orthorhombic La2Cu2In (Immm, #71); PET-OMat-S (machine-learned potential); average volume per atom: 24.0 A^3/atom; vs measured: La2Cu2In (P4/mbm): volume = 24.39 Å³/atom (diffraction)
monoclinic BaW2O6 (C2/m, #12); r²SCAN+U; magnitude of the W spin magnetic moment with spin-orbit coupling: 0.44 μB; total spin magnetic moment with spin-orbit coupling: 1.96 μB per formula unit
hexagonal DyPtSn (P-62m, #189); r2SCAN meta-GGA; bulk modulus B0: 121 GPa
cubic BaScO3(100) (Pm-3m, #221), BaO-terminated, with ScO2 beneath; r2SCAN meta-GGA; WF: 4.20 eV